Simulation summary

According to r²SCAN+rVV10, monoclinic cesium cerium praseodymium selenide (Cs2CePr2Se6) (C2/m, no. 12) (remark: 4f levels left out) has a formation energy relative to the convex hull of 38 meV per atom and a mass per unit volume of 4.75 g/cc.

According to r²SCAN, monoclinic Ca6CuAu3 intermetallic (P21/m, no. 11) has an E_f of -0.51 eV per atom.

According to r²SCAN, Y4Ga12Sn (Im-3m) has a shear modulus μ of 22.5 GPa, a Young's modulus (Y) of 61.4 GPa, a Poisson coefficient of 0.36, a mass per unit volume of 6.45 g/cc, a B of 73.7 GPa and a universal anisotropy of 0.34.

At the r²SCAN level, a (110)-oriented tetragonal PaV2Si2C surface (I4/mmm, no. 139) shows a surface energy per unit area of 1.53 J/m2.

At the r²SCAN level, Cu5Ge (C2/m) (-1.2% biaxial strain in the (100) plane) shows a longest Cu–neighbour distance in the first coordination sphere of 2.600 angstrom and a strain along the (100) plane normal of 1.136 %.

According to r²SCAN, orthorhombic Mn4Co2Po (Cmcm, no. 63) has an E_f of -0.17 eV per atom.

At the r²SCAN level, monoclinic CaMnAl11 intermetallic (C2/m, no. 12) shows an ω_p of 4.36 eV, a root-mean-square Fermi velocity of 5.60 ×10⁵ m/s, a resistivity–mean free path product (ρλ) of 15.7 ×10⁻¹⁶ Ω m², a minimum unscreened plasma frequency of 2.93 eV, a largest principal plasma frequency of 5.13 eV and a best-axis ρλ of 11.7 ×10⁻¹⁶ Ω m².

At the an estimate of Ce³⁺'s light (r²SCAN+U ΔSCF and a learned potential's force constants) level, langasite-type La3Zn3Ge2SbO14 shows an estimated ΔE_Stokes(Ce³⁺) of 0.45 eV and an estimated FWHM of each of the two Ce³⁺ emission bands at 300 K of 282 meV.

At the r²SCAN+rVV10 level, lizardite (Mg3Si2O5(OH)4) (P31m, no. 157) shows a shear modulus μ of 35.5 GPa, a Young's modulus (Y) of 92.6 GPa, a Poisson coefficient of 0.30, a mass per unit volume of 2.62 g/cc, a B of 66.6 GPa and a universal anisotropy of 6.9. Experiment gives it a density of 2.57 g/cm³ (lizardite). Experiment gives Mg3Si2O5(OH)4 (chrysotile) a Young's modulus of 164 GPa (natural asbestos, along fibre).

At the MACE-MPA-0+D3(BJ) (machine-learned potential) level, tetragonal ordered BeCd0.5Hg0.5Te2 (I-4, no. 82) shows an E_f of -0.24 eV per atom.

At the r²SCAN + spin-orbit coupling level, monoclinic La2AuAs2O (C2/m, no. 12) (remark: The undoped crystal's own electrons and holes change the coefficient by 10 μV/K or more up to 10¹⁹ per cm³ at 300 K, up to 10²⁰ at 600 K and up to 10²⁰ at 900 K, and the second set's often at heavier doping and lower temperature too. Those values, of which some even have their sign reversed, hang on the gap, and on giving electrons and holes the same relaxation time. r2SCAN usually makes a gap too narrow. HSE06 gives these bands a gap of 0.27 eV) shows a S (undoped, third-best conducting axis, 300 K) of -201 μV K⁻¹, a S (undoped, third-best conducting axis, 600 K) of -214 μV K⁻¹ and a S (undoped, third-best conducting axis, 900 K) of -222 μV K⁻¹.

At the r²SCAN+U shifted to the HSE06 gap level, monoclinic V4OF11 (C2, no. 5) shows a long-wavelength index of refraction of 1.85, an electronic dielectric constant of 3.41, a n(589 nm) of 2.14, a long-wavelength Δn of 0.515, a birefringence (λ = 589 nm) of 0.946 and a threshold energy for direct absorption of 1 per micrometer of 2.25 eV.

According to r²SCAN, YTaO4 (P-4m2) (at 5 GPa) has a volume per atom of 11.1 Å3/atom. In experiments on YTaO4 (P2/c) at ambient pressure, the volume is 12.22 Å³/atom (diffraction).

According to r²SCAN, rhombohedral calcium palladium fluoride (CaPdF6) (R-3, no. 148) (absolute temperature 300 K) has a phonon frequency below which 50% of the heat is carried of 36 cm⁻¹ and a phonon frequency below which 90% of the heat is carried of 246 cm⁻¹.

At the r²SCAN+rVV10 level, the orthorhombic CaNb2O4(100)/cubic Xe(100) interface shows a work of separation (WoS) of 0.210 J/m2, a shortest interatomic distance across the interface of 3.10 angstrom and an interface dipole of 0.964 eV.

According to r²SCAN+U, tetragonal magnesium molybdenum oxide (Mg2MoO4) (P4122, no. 91) has a formation energy relative to the convex hull of 30 meV per atom and a mass per unit volume of 4.39 g/cc.

According to r²SCAN+U and HSE06, Ca3Co(SeO3)4 (I41/a) has a frequency of the highest polar LO mode of 852 cm⁻¹.

At the r²SCAN+rVV10 shifted to the HSE06 gap level, Rb4AuI2Br (P2/m) shows a refractive index n at 4° from [100] (λ = 589 nm) of 1.84, a n (λ = 589 nm, E nearly ⊥ ab) of 1.85 and a refractive index along the b axis at 589 nm of 1.85.

According to r²SCAN+rVV10, TaWTe4 (Cm) has a C11 of 48.9 GPa, a C12 of 32.0 GPa, a C13 of 31.3 GPa, a C22 of 118 GPa, a C23 of 40.2 GPa and a C33 of 133 GPa.

At the r²SCAN level, fcc elemental iron shows a net spin moment of 2.81 Bohr magnetons per atom. In the lab, Fe (fcc, Fm-3m) shows a saturation moment per atom of 2.5 μB (film, metastable fcc, epitaxial, high-spin, lattice constant 3.65 A).

According to r²SCAN, monoclinic RbCoC4O4 (C2/c, no. 15) has a hole effective mass along the b axis of 18 m₀.

At the r²SCAN level, hexagonal hafnium scandium nitride (Hf2ScN) (P63/mmc, no. 194) shows a lowest Γ-point phonon frequency excluding acoustic modes (imaginary reported as negative) of 40.64 cm⁻¹.

According to SevenNet-l3i5 (machine-learned potential), neutral Vac_C in trigonal Ta3Nb2CN4 (P3m1, no. 156) (relative to the pure elements, supercell of 40 atoms) has an E_form of 1.22 eV.

At the r²SCAN+rVV10 level, a-Sb26S37Se37 (remark: a learned potential made the glass) shows a dens. of 4.23 g/cc.